- CsRbAuP [Ama2]: r2SCAN0 calculated largest E_g near the Fermi energy 2.438 eV, calculated HOMO-LUMO gap 2.438 eV
- magnesium peroxide (MgO2) [No. 205], Ge-for-Mg substitution (Ge_Mg), 1/16 substitution: SG4 calculated largest E_g near the Fermi energy 2.069 eV, calculated HOMO-LUMO gap 2.069 eV; vs observed: MgO2 (Pa-3): optical gap 4.41 eV (nanostructure, UV-Vis absorption)
- GeS2 [Fdd2], Fe substituting for Ge (site 1 of 2), 1 in 12: DFT-HSE06 calculated largest E_g near the Fermi energy 1.428 eV, calculated HOMO-LUMO gap 1.428 eV, M_tot per cell 4 Bohr magnetons, highest spin moment of any atom 3.775 Bohr magnetons; vs observed: undoped GeS2 (phase not stated): band gap 3.4 eV
- CdHg2SeTe2 [Cm]: DFT-HSE06 calculated largest E_g near the Fermi energy 0.503 eV, calculated HOMO-LUMO gap 0.503 eV
- 15R-SiC [R3m]: r2SCAN+rVV10 calculated largest E_g near the Fermi energy 2.293 eV, calculated HOMO-LUMO gap 2.293 eV; vs observed: band gap 2.9 eV (15R, indirect)
- Be2Zn3S3Se2 [No. 160]: DFT-HSE06 calculated largest E_g near the Fermi energy 3.172 eV, calculated HOMO-LUMO gap 3.172 eV
- Ge6S3Se2Te [No. 8]: SG4 calculated largest E_g near the Fermi energy 0.215 eV, calculated HOMO-LUMO gap 0.215 eV
- orthorhombic CsPbCl3 [Pnma]: DSH calculated largest E_g near the Fermi energy 4.100 eV, calculated HOMO-LUMO gap 4.100 eV
- zinc silicate phase II, Zr-for-Zn substitution (Zr_Zn), 1/8 substitution: HSE12s (remark: doubtful) calculated largest E_g near the Fermi energy 2.783 eV; vs observed: undoped Zn2SiO4 (willemite, R-3): band gap 5.4 eV
- ordered Cd0.5Zn0.5In2O4 [No. 160], neutral In-site vacancy (V_In) (4-fold site), 28 atoms per supercell: DFT-HSE06 (remark: doubtful) calculated largest E_g near the Fermi energy 1.448 eV
- ordered CuGa0.5Al0.5S2 [No. 121]: optB88-vdW calculated largest E_g near the Fermi energy 0.872 eV, calculated HOMO-LUMO gap 0.872 eV
- rhombohedral BiAlO3, Sc-for-Bi substitution (Sc_Bi), 1/8 substitution: DFT-PBEsol calculated largest E_g near the Fermi energy 3.001 eV, calculated HOMO-LUMO gap 3.001 eV